Simulation summary

Mg2HgZnSe4 (I-42m), lithium dopant on a mercury site / r²SCAN+rVV10 with HSE06 band edges (remark: further charges may be stable) / zero phonon line (electron capture at charge 0) 1.73 eV / relaxation energy (electron capture at charge 0) 0.62 eV / mean phonon energy (electron capture at charge 0) 24 meV / lower bound on the Huang Rhys factor (electron capture at charge 0) 26.0 / classical barrier to nonradiative capture (electron capture at charge 0) 0.50 eV / emission peak if radiative (electron capture at charge 0) 1.11 eV
Er3Si5 contact to silicon (001), with segregated Pd / r2SCAN / interface energy 0.46 J/m²
P63mc CdS(11-20) on Pnma P2O5(100) / r²SCAN+rVV10 / work of separation 0.14 J/m² / shortest distance across 2.60 Å / interface dipole 0.27 eV
zirconium germanate (I-4m2) / r2SCAN / volume 12 Å³ per atom; vs experiment: ZrGeO4 (I41/a): volume 10.41 Å³/atom (diffraction)
SrIr2As2 (I4/mmm) / r2SCAN / elastic constant (C11) 230 GPa / elastic constant (C12) 94.7 GPa / elastic constant (C13) 90.7 GPa / elastic constant (C33) 185 GPa / elastic constant (C44) 50.1 GPa / elastic constant (C66) 36.4 GPa
Rb2SrI2Cl2 (I4/mmm) / r²SCAN shifted to the HSE06 gap + SOC / refractive index at long wavelengths 1.70 / electronic permittivity 2.88 / refractive index at 589 nm 1.73 / birefringence at long wavelengths 0.032 / birefringence at 589 nm 0.037 / Abbe number 29
YAg6Al2 (P4/mmm) / r2SCAN / interband ε2 (0.5 eV) 105 / interband ε2 (0.75 eV) 69 / interband ε2 (1 eV) 37 / interband ε2 (1.25 eV) 27 / interband ε2 (1.5 eV) 16 / interband ε2 (2 eV) 9.5
Bi2MnCl8 (C2/m) / r²SCAN+U+rVV10 / mean Bader charge (Bi) 1.77 e / mean Bader charge (Mn) 1.46 e / mean Bader charge (Cl) -0.63 e
EuSnSeTe (R-3m) / PBEsol (remark: doubtful) / density of states within about 0.2 eV of the Fermi level 0.861 states/eV per atom
barium oxide (100)/InGaP2 (001) [zincblende (100)], fit 2 / r²SCAN+rVV10 / work of separation 1.24 J/m² / shortest distance across 1.89 Å / interface dipole -2.93 eV
Mg6RuGa2 (P-62m) / r2SCAN / electrons per atom (filled shells, Ru 4d) 8.0 / band centre from the Fermi level (filled shells, Ru 4d) -1.84 eV / electrons per atom (filled shells, Ga 4s) 1.6 / band centre from the Fermi level (filled shells, Ga 4s) -6.00 eV / electrons per atom (filled shells, Ga 4p) 3.3 / band centre from the Fermi level (filled shells, Ga 4p) -2.59 eV
Be2Sn2AsP3 (C2) / r2SCAN / volume 20 Å³ per atom
Zn3FeInO6 (R3m) / r²SCAN+U and HSE06 / elastic constant (C11) 243 GPa / elastic constant (C12) 146 GPa / elastic constant (C13) 112 GPa / elastic constant (C33) 255 GPa / elastic constant (C44) 47.7 GPa / elastic constant (C14) -4.7 GPa
Ca4Ga6O12(O2) (Fmm2) / HSE06 / volume 16 Å³ per atom
Ag2MgGeSe4 (I-4) / r²SCAN + SOC (remark: The undoped crystal's own electrons and holes change the coefficient by 10 μV/K or more up to 10¹⁸ per cm³ at 900 K, and the second set's often at heavier doping and lower temperature too. Those values hang on the gap, and on giving electrons and holes the same relaxation time. r2SCAN usually makes a gap too narrow. HSE06 gives these bands a gap of 1.54 eV) / undoped carriers of each sign (600 K) 2e+15 per cm³ / undoped carriers of each sign (900 K) 1.1e+17 per cm³
Rb2NaAcCl6 (P21/c) / r²SCAN+rVV10 / volume 32 Å³ per atom
CrC16S7F48 (Cm) / r²SCAN+rVV10 / calculated band gap 2.6 eV
ZrTaSi (Pnma) / r2SCAN (remark: +1.06 eV on another face) / adsorption energy of H less that of OH by r2SCAN 1.34 eV
Mo5Ge3C (P63/mcm) / r2SCAN / reflectance (450 nm) 47 % / reflectance (550 nm) 50 % / reflectance (633 nm) 55 % / reflectance (650 nm) 56 %
Ca2Mg4Zn (R-3m) / r2SCAN / states at the Fermi level 0.47 per eV per atom
Zn3Al (Pm-3m) / vdW-DF3-opt2 / density of states within about 0.4 eV of the Fermi level 0.311 states/eV per atom
Ca2HfSe4 (Pbam) / r²SCAN+rVV10 / distance to the next valence band 0.23 eV
Bi4CoFe3O12 (P1) / r²SCAN+U / electron density of states mass 8.1 m_e / effective density of conduction states at 300 K 5.8e+20 per cm³ / distance to the next conduction band of its spin 0.02 eV / hole mass 1.9 m_e / hole density of states mass 2.5 m_e / effective density of valence states at 300 K 1e+20 per cm³
Ba6OSe3S2 (C2/m) / r²SCAN+rVV10 / electrons per atom (filled shells, Ba 5p) 6.0 / band centre from the valence band top (filled shells, Ba 5p) -11.83 eV / electrons per atom (filled shells, O 2p) 5.4 / band centre from the valence band top (filled shells, O 2p) -0.78 eV / electrons per atom (filled shells, Se 4p) 5.4 / band centre from the valence band top (filled shells, Se 4p) -0.77 eV